Simulation summary

formula & symmetry & system & measured & functional & remark & result \\
\hline
Sc2PdZn6 & C2/m & - & - & r²SCAN & - & zz component of the Sc electric-field-gradient tensor in its principal axis system 1.71 ×10²¹ V/m²; asymmetry parameter of the electric field gradient at Sc 0.49; size of the Sc NMR quadrupolar coupling C$_{Q}$ 9.10 MHz; highest nuclear quadrupole resonance frequency of scandium 1.90 MHz; zz component of the Pd electric-field-gradient tensor in its principal axis system 1.69 ×10²¹ V/m²; asymmetry parameter of the electric field gradient at Pd 0.41 \\
Ga$_{2}$IrCr & Fm-3m, cubic & - & - & r²SCAN & - & net magnetization 0.83 μB/atom \\
PtTaSi & P-62m, hexagonal & - & - & r²SCAN & - & zz component of the Ta electric-field-gradient tensor in its principal axis system -15.0 ×10²¹ V/m²; asymmetry parameter of the electric field gradient at Ta 0.27; size of the Ta NMR quadrupolar coupling C$_{Q}$ 1152 MHz; highest nuclear quadrupole resonance frequency of tantalum 245 MHz \\
Sr2Sn2Bi & Cmmm & - & - & r2SCAN+rVV10 & - & avg. Im ε$_{inter}$ for λ from 800 to 2500 nm 15 \\
RhNi$_{3}$Co & C2/c, monoclinic & - & - & r²SCAN & - & Co magnetic moment 2.09 Bohr magnetons \\
ZnPb$_{2}$MgS$_{4}$ & I-4, tetragonal & - & - & LDA & doubtful: the cell's symmetry or starting geometry may have kept it from a lower structure & theoretical band-gap energy 0.97 eV \\
FeP$_{3}$O$_{9}$ & P-1, triclinic & - & - & HSE & - & highest Fe on-site moment magnitude within atom-centered spheres 4.04 Bohr magnetons; highest O on-site moment magnitude within atom-centered spheres 0.10 Bohr magnetons \\
NbO$_{2}$ & P2$_{1}$/c, monoclinic & temperature: 300 & NbO2 (I41/a): thermal conductivity 3 W/(m K) (film, 68 nm, in the basal plane, 295 K, time-domain thermoreflectance) & r²SCAN & - & κ$_{L}$ along the highest-κ direction at 300 K (r2SCAN, BTE) 11.18 W/(m·K); isotropic average of the lattice thermal conductivity tensor at 300 K without isotopic disorder (phonon Boltzmann equation, r2SCAN meta-GGA) 9.19 W/(m·K); relative weight of four-phonon processes in the scattering of heat-conducting phonons at 300 K (r2SCAN Boltzmann transport) 3.4 %; κ-weighted median phonon MFP (r2SCAN, BTE, 300 K) 26.4 nm; a-axis lattice thermal conductivity at 300 K (r2SCAN, phonon BTE) 11.17 W/(m·K); b-axis lattice thermal conductivity at 300 K from the Boltzmann transport equation with r2SCAN 7.94 W/(m·K) \\